DFT results

With HISS, we obtain for lanthanum cobaltate (Imma, #74) (remark: doubtful) a calculated smallest direct gap of 3.690 eV. Experimentally, LaCoO3 (R-3c) has a band gap of 0.3 eV (at an unstated temperature, by optical conductivity).
With HSE06@PBE, we obtain for CdZnSe2 (P3m1) a calculated smallest direct gap of 1.549 eV. In experiments on CdZnSe2 (alloy, F-43m), the band gap is 2.1 eV (experimental value quoted from Adachi's 2009 compilation).
Calculations on monoclinic aluminum orthoniobate with HSE yield a calculated smallest direct gap of 5.367 eV.
With HSE, we obtain for Sn2TeSe6 (C2/m, #12) a calculated smallest direct gap of 1.372 eV and a hole mass (harmonic mean over directions) of 0.496 m_e.
With HSE, we obtain for In5AlSb6 (R3, #146) a calculated smallest direct gap of 0.555 eV.
Calculations on orthorhombic dibismuth triselenide (Pnma, #62) (+0.75% uniaxial strain along [010]) with r2SCAN0 yield a calculated smallest direct gap of 2.354 eV. When unstrained Bi2Se3 (tetradymite, R-3m) is measured, the band gap is 0.27 eV (298 K).
Calculations on calcium metagermanate perovskite (Pnma, #62) (-1.5% biaxial strain in the (100) plane) with evGW0@PBEsol yield a calculated smallest direct gap of 4.788 eV.
With HISS+SOC, we obtain for CdZn4Se2Te3 (R3m, #160) (-2% uniaxial strain along [1-100]) a calculated smallest direct gap of 1.106 eV, an energy relative to the unstrained cell of 2.274 meV/atom and a uniaxial stress, positive in tension of -1.327 GPa.
Calculations on Cs2GeCl5I (I4mm) (-0.75% biaxial strain in the (110) plane) with HISS yield a calculated smallest direct gap of 2.535 eV.
Calculations on RbKCu2Se2 (P-3m1) with revM11 yield a calculated smallest direct gap of 5.950 eV.
Calculations on AlBN2 (R3m, #160) (at 15 GPa) with SCAN yield a calculated smallest direct gap of 4.407 eV.
With HSE, we obtain for the (100) facet of SrScIn (P4/nmm, #129) (12.3 Å film) a calculated smallest direct gap of 0.391 eV.
Calculations on ordered CdSe0.625Te0.375 (P3m1, #156) with HSE yield a calculated smallest direct gap of 0.942 eV.
With PBEsol+D3, we obtain for Mg2ZnO3 (P-3m1, #164) a calculated smallest direct gap of 3.190 eV.
With B1WC, we obtain for AuCNS (R3m) a calculated smallest direct gap of 2.708 eV.
Calculations on ordered InP0.6As0.4 (Imm2, #44) with HISS yield a calculated smallest direct gap of 1.250 eV. Experimentally, InP0.6As0.4 (alloy, F-43m) has a band gap of 0.93 eV (film, 4 K, photoluminescence).